{"compound": "Sc9Hf11C4N16", "space_group": "C2/m", "method": "DFT-r2SCAN", "volume [Å³ per atom]": 11.7}
{"compound": "Pu₂I₅", "space_group": "C2/c", "method": "r2SCAN+U", "volume [Å³ per atom]": 38.9}
{"compound": "ScAu₂", "space_group": "I4/mmm", "method": "LAK", "volume [Å³ per atom]": 19.3}
{"compound": "NbB (niobium monoboride)", "space_group": "P2₁/m", "method": "MS-PBEl", "volume [Å³ per atom]": 11.4, "experiment": "NbB (Cmcm): volume 11.39 Å³/atom (diffraction)"}